Calculated properties

DFT-r2SCAN run on KLiN2H4S2O6 (space group P21, #4) finished: mean Bader charge (K) = 0.90 e, mean Bader charge (Li) = 0.91 e, mean Bader charge (N) = -1.39 e, mean Bader charge (H) = 0.46 e, mean Bader charge (S) = 3.91 e, mean Bader charge (O) = -1.45 e
DD-RSH-CAM run on Mg6TiSe8 (space group Fm-3m, #225) finished: calculated smallest direct gap = 2.443 eV, median energy of the optical transitions = 7.016 eV
r²SCAN, with faces that a learned potential relaxed and DFT didn't run on LiCu2O2 (space group Pnma) finished: formation energy of a 5 nm particle, from slabs that a learned potential relaxed and DFT didn't = -1.039 eV per atom
r²SCAN+rVV10 with HSE06 band edges run on tetragonal CaMoO4 (001) on monoclinic HfS3 (001) finished: valence offset (film less substrate) = -1.72 eV, conduction offset (film less substrate) = 1.16 eV
r²SCAN+rVV10 run on Pm-3m ScPt3(110) on Fd-3m CoAl2O4(110), fit 2 (remark: this method failed a lab check: work of separation) finished: work of separation = 1.86 J/m²
DFT-r2SCAN run on ZrNiAl-type LaPdSn, (10-10) surface finished: surface energy = 1.12 J/m²
DFT-PBEsol run on RuCu4 (space group R-3m, #166) finished: volume = 11.9 Å³ per atom
HLE16 run on ScGa2N3 (space group Amm2, #38) finished: hole mass (harmonic mean over directions) = 0.349 m_e
r²SCAN with HSE06 band edges run on barium nitride hydride (Ba2NH) (space group R-3m, #166), Ba_i center finished: unpaired electrons (charge +2) = 0.00, unpaired electrons (charge +1) = 1, unpaired electrons (charge 0) = 2
DFT-r2SCAN run on Sr7Ca5 (space group Cmmm, #65) finished: resistivity times mean free path along worst axis = 82.5 ×10⁻¹⁶ Ω m²
ωB97X run on cesium lead bromide (CsPbBr3) (space group R-3c, #167) finished: volume = 41.6 Å³ per atom; vs experimental value: CsPbBr3 (Pnma): volume = 39.66 Å³/atom (293 K, diffraction)
HSE06+BSE run on RbScGaF7 (space group Amm2, #38), +1.2% uniaxial strain along [001] finished: binding energy of the lowest direct exciton = 1.493 eV, energy of the lowest bright exciton = 6.047 eV, refractive index at 589 nm with excitons = 1.594
DFT-r2SCAN run on SmOs2 (space group P63/mmc) finished: mean interband ε2 from 800 to 2500 nm = 51
r²SCAN+rVV10 run on cubic LaSe (100)/cubic AlAs (110) stack (remark: this method failed a lab check: work of separation) finished: work of separation = 0.91 J/m²
r²SCAN+rVV10 run on lanthanum oxynitrate (LaO(NO3)) (space group Pcca, #54) finished: gap slope with pressure = -64.0 meV/GPa, calculated gap slope with log volume = 4.01 eV, calculated least direct gap slope with log volume = 3.87 eV, hydrostatic bulk modulus = 62.7 GPa
r²SCAN+rVV10 with HSE06 band edges run on WMoTe2Se2 (space group P-6m2, #187), Nb_Mo center finished: unpaired electrons (charge 0) = 1, unpaired electrons (charge -1) = 0.00